DFT results

[LAK] orthorhombic cobalt monoboride [#62]: a-axis length = 5.270 Å, b lattice parameter = 3.041 Å, length of lattice vector c = 3.957 Å; vs observed: a = 5.247, b = 3.045, c = 3.954 Å (Guinier powder XRD, on the paper's own axes)
[r2SCAN] trigonal Ba3O9ScTi2 [#164], bismuth dopant on a titanium site, on 1 of 4 sublattice sites: a-axis length = 5.788 Å, length of lattice vector c = 7.106 Å, doped-site bond distance d_avg, averaged over the 6 nearest neighbours = 2.088 Å, change in cell volume per atom = 2.746 %
[optB86b-vdW] orthorhombic Se4Sn2Sr [#43] (remark: it relaxed far from the starting structure): a-axis length = 21.017 Å, b lattice parameter = 21.193 Å, length of lattice vector c = 14.937 Å; vs observed: a = 21.892, b = 21.893, c = 13.547 Å (293 K, diffraction, on the paper's own axes)
[HSE06] monoclinic GaN6Sc5 [#12]: a-axis length = 5.464 Å, b lattice parameter = 9.457 Å, length of lattice vector c = 5.461 Å, mass per unit volume = 4.727 g/cm3, mean nearest-neighbour distance = 2.219 Å, lattice angle β of the conventional cell = 109.5 °
[r2SCAN] rhombohedral AsBeCs2PRb2 [#160], under biaxial strain of +2.25% in the (0001) plane: a-axis length = 6.078 Å, length of lattice vector c = 27.14 Å, mass per unit volume = 3.164 g/cm3, mean nearest-neighbour distance = 2.942 Å, minimum distance from P to its nearest neighbors = 1.985 Å, maximum first-shell P–neighbour separation r_max = 1.985 Å
[r2SCAN] hexagonal NV2Zn [#194]: a-axis length = 2.869 Å, length of lattice vector c = 12.92 Å
[rev-vdW-DF2] triclinic NaP2S6Yb [#2]: a-axis length = 6.865 Å, b lattice parameter = 7.107 Å, length of lattice vector c = 9.086 Å, lattice angle α = 87.61 °, β = 87.26 °, interaxial angle gamma = 88.89 °
[r2SCAN] monoclinic Co6Rh [#12]: a-axis length = 10.89 Å, b lattice parameter = 2.557 Å, length of lattice vector c = 6.172 Å, mass per unit volume = 9.479 g/cm3, mean nearest-neighbour distance = 2.481 Å, lattice angle β of the conventional cell = 111.5 °
[r2SCAN] monoclinic CN5Zr6 [#12], +2% axial strain in the [010] direction: a-axis length = 5.621 Å, b lattice parameter = 9.975 Å, length of lattice vector c = 5.626 Å, mass per unit volume = 7.040 g/cm3, mean nearest-neighbour distance = 2.290 Å, minimum distance from Zr to its nearest neighbors = 2.268 Å
[HSE06] cubic K2PRb [#225]: a-axis length = 8.034 Å, mass per unit volume = 2.493 g/cm3, mean nearest-neighbour distance = 3.479 Å
[r2SCAN] tetragonal Ba2CuO7Si2 [#113], antimony dopant on a silicon site, on 1 of 8 sublattice sites: a-axis length = 8.384 Å, length of lattice vector c = 5.342 Å, doped-site bond distance d_avg, averaged over the 4 nearest neighbours = 1.879 Å, change in cell volume per atom = 2.457 %
[r2SCAN] trigonal Na2P2Th [#164]: a-axis length = 4.386 Å, length of lattice vector c = 7.378 Å